Calculated properties

## Rb3AlSb2 (space group Ibam), 121Sb Mössbauer spectrum
r2SCAN+rVV10 results
Sb isomer shift relative to InSb: 0.88 mm/s
Mössbauer quadrupole coupling of antimony: 7.83 mm/s
V$_{zz}$ at the Sb nucleus: -17.9 ×10²¹ V/m²
EFG asymmetry parameter η at the Sb site: 0.27

## Ba2PdScO6 (space group Fm-3m)
r2SCAN results
magnetic moment at the Pd site: 0.28 Bohr magnetons
magnetic moment at the O site: 0.11 Bohr magnetons

## C$_{4}$H$_{8}$K$_{2}$N$_{4}$NiO$_{10}$ (space group P2$_{1}$/c, monoclinic)
r2SCAN+U+rVV10 shifted to the HSE06 gap results
refractive index (589 nm, nearly ⊥ bc plane): 1.57
principal refractive index at 589 nm (axis inclined 8° to c): 1.78
refractive index n along [010] at λ = 589 nm: 1.92

## BaFeMo$_{2}$O$_{8}$ (space group C2/m, monoclinic)
r2SCAN+U results
m$_{e}$*: 2.10 m_0

## Ge$_{2}$As$_{2}$S$_{7}$(100) slab (space group P2$_{1}$/c, monoclinic)
r2SCAN results
surface energy per unit area: 0.02 J m-2

## SiSe2 (space group P-3m1)
SevenNet-0+D3(BJ) (machine-learned potential) results
V/N: 21.8 A^3/atom
experiment: SiSe2 (Ibam): volume 28.25 Å³/atom (diffraction)

## lautite (CuAsS) (space group Pnma), electrons
r2SCAN+SOC results
remark: The undoped crystal's own electrons and holes change the coefficient by 10 μV/K or more up to 10¹⁹ per cm³ at 300 K, up to 10²⁰ at 600 K and up to 10²⁰ at 900 K, and the second set's often at heavier doping and lower temperature too. Those values hang on the overlap, and on giving electrons and holes the same relaxation time. r2SCAN can close a real gap. HSE06 gives these bands a gap of 0.57 eV
maximum PF/τ at 300 K: 14 ×10¹⁰ W/(m K² s)
maximum PF/τ at 600 K: 36 ×10¹⁰ W/(m K² s)
maximum PF/τ at 900 K: 54 ×10¹⁰ W/(m K² s)

## Zn$_{2}$Fe(PO$_{4}$)$_{2}$·4H$_{2}$O (space group P2$_{1}$/c, monoclinic)
r2SCAN+U results
hull distance: 4 meV per atom
ρ$_{calc}$: 3.15 g/cm3
experiment: density 3.08 g/cm³ (phosphophyllite)

## La$_{3}$RhAl$_{3}$Ge$_{2}$ (space group P-62m, hexagonal)
r2SCAN results
wavelength of the dip in R(λ): 450 nm
reflectance at the dip: 49 %

## Cs$_{3}$CeY$_{2}$Te$_{6}$ (space group C2/m, monoclinic)
r2SCAN+rVV10 results
m$_{e}$*: 3.20 m_0

## SrFeMoO4 (space group Pmc2_1)
r2SCAN+U results
shear modulus μ: 84 GPa
Young's modulus: 216 GPa

## La$_{2}$Ni$_{9}$Sb (space group Cmmm, orthorhombic)
r2SCAN results
5d-projected electron count per La site in the occupied bands: 2.5
normalized first moment of the occupied La 5d projected density of states about E$_{F}$: -2.85 eV
4f-projected electron count per La site in the occupied bands: 0.3
normalized first moment of the occupied La 4f projected density of states about E$_{F}$: -1.83 eV
3d-projected electron count per Ni site in the occupied bands: 8.9
normalized first moment of the occupied Ni 3d projected density of states about E$_{F}$: -1.79 eV

## Ag$_{4}$Ge$_{2}$Te$_{5}$ (space group R-3m, rhombohedral)
r2SCAN+rVV10 results
4d-projected electron count per Ag site in the occupied bands: 9.8
normalized first moment of the occupied Ag 4d projected density of states about E$_{F}$: -4.38 eV
4s-projected electron count per Ge site in the occupied bands: 1.8
normalized first moment of the occupied Ge 4s projected density of states about E$_{F}$: -7.43 eV
4p-projected electron count per Ge site in the occupied bands: 2.2
5s-projected electron count per Te site in the occupied bands: 1.8

## KAgSnCl6 (space group P312)
DSH results
computed smallest valence-to-conduction band gap at the same k-point: 5.820 eV

## CrVMoO6 (space group P42nm)
r2SCAN+U results
K/μ: 2.01
longitudinal sound velocity v$_{L}$: 8.83 km/s
v$_{t}$: 4.83 km/s
average sound velocity: 5.38 km/s
θ$_{D}$: 736 K
lower limit of lattice thermal conductivity: 2.2 W/mK

## Ti$_{2}$RhZn (space group P4/mmm, tetragonal)
r2SCAN results
3d-projected electron count per Ti site in the occupied bands: 3.0
normalized first moment of the occupied Ti 3d projected density of states about E$_{F}$: -2.08 eV
4d-projected electron count per Rh site in the occupied bands: 8.3
normalized first moment of the occupied Rh 4d projected density of states about E$_{F}$: -3.44 eV
3d-projected electron count per Zn site in the occupied bands: 9.9
normalized first moment of the occupied Zn 3d projected density of states about E$_{F}$: -7.58 eV